Computed values

compound & symmetry & method & remark & volume [A^3/atom] & experiment \\
\hline
orthorhombic La3Hf2ScGa6 & Cmmm, no. 65 & DFT (PBEsol) & doubtful: it relaxed to a cell whose proportions differ from the given one's by over 8% & 21 & - \\
orthorhombic BaLu2S4 & Pnma, no. 62 & r2SCAN meta-GGA & - & 25 & volume 24.44 Å³/atom (293 K, diffraction) \\